First-principles data

orthorhombic CuPtAl2 [Cmmm], in the IrPtAl2 lattice
functional: r2SCAN+SOC
density of states within about 0.2 eV of the Fermi level: 0.261 states/eV per atom
mean Fermi velocity: 8.295 10⁵ m/s

tetragonal TiPd8 [I4/mmm], (001) face, slab thickness = 7.7 Å
functional: BLYP
density of states within about 0.2 eV of the Fermi level: 0.911 states/eV per atom

VReSe3Te [Pm]
functional: mTASK
density of states within about 0.2 eV of the Fermi level: 0.236 states/eV per atom

cubic CaAg2Sn [Fm-3m]
functional: PBEsol
density of states within about 0.2 eV of the Fermi level: 0.235 states/eV per atom
Drude plasma energy (mean over directions): 5.049 eV
resistivity times mean free path, ρλ (mean over directions): 18.42 10⁻¹⁶ Ω m²

monoclinic ZrTiWSi6 [P2]
functional: PBEsol
density of states within about 0.2 eV of the Fermi level: 0.258 states/eV per atom
shear modulus (Hill average): 133.7 GPa
Young's modulus (Hill average): 318.6 GPa
Poisson's ratio (Hill average): 0.192
longitudinal speed of sound in a polycrystal: 7.451 km/s
transverse speed of sound in a polycrystal: 4.603 km/s

Cu3Ni [I4/mmm], on the lattice of Cu3Al
functional: revTPSS
density of states within about 0.2 eV of the Fermi level: 0.523 states/eV per atom
mean Fermi velocity: 4.948 10⁵ m/s
largest spin moment on one atom: 0.000 μB

Mo3Al4 [I4/mmm]
functional: r²SCAN
density of states within about 0.2 eV of the Fermi level: 0.636 states/eV per atom

ScPt6Cd [P4/mmm]
functional: SCAN+rVV10
density of states within about 0.2 eV of the Fermi level: 0.710 states/eV per atom

hexagonal TiFeGe [P6_3/mmc]
functional: PBEsol+SOC
density of states within about 0.2 eV of the Fermi level: 0.879 states/eV per atom

tetragonal SrAu2Si2 [I4/mmm], in the LaAu2Si2 lattice
functional: r²SCAN
density of states within about 0.2 eV of the Fermi level: 0.273 states/eV per atom

trigonal RuAl5 [P-3m1]
functional: r²SCAN
density of states within about 0.2 eV of the Fermi level: 0.421 states/eV per atom
Drude plasma energy (mean over directions): 8.550 eV
Drude plasma energy (in the basal plane): 8.625 eV
Drude plasma energy (along c): 8.397 eV
resistivity times mean free path, ρλ (mean over directions): 7.424 10⁻¹⁶ Ω m²
resistivity times mean free path, ρλ (in the basal plane): 7.472 10⁻¹⁶ Ω m²

cubic Ba2Rh [Fm-3m]
functional: r2SCAN+SOC
density of states within about 0.2 eV of the Fermi level: 0.743 states/eV per atom

ZnLaAg2 [R-3m], on the lattice of MgLaAg2
functional: HSE06
density of states within about 0.2 eV of the Fermi level: 0.693 states/eV per atom
mean Fermi velocity: 5.645 10⁵ m/s

orthorhombic Y4CuAuZn2 [Pmm2]
functional: PBEsol
density of states within about 0.2 eV of the Fermi level: 0.759 states/eV per atom

tetragonal Ta3Nb4 [I4/mmm], (110)-plane biaxial strain: +1.5%, cell clamped out of plane
functional: r²SCAN
density of states within about 0.2 eV of the Fermi level: 1.472 states/eV per atom
energy relative to the unstrained cell: 10.09 meV/atom
mean in-plane stress, positive in tension: 5.672 GPa

tolbachite (copper(II) chloride)
functional: rev-vdW-DF2
density of states within about 0.2 eV of the Fermi level: 0.429 states/eV per atom
mean Fermi velocity: 1.681 10⁵ m/s
spin polarisation near the Fermi level: -6.85 %
largest spin moment on one atom: 0.450 μB
lab value: ordered moment 0.5 μB (monoclinic layered, for Cu, 2 K, neutron powder diffraction)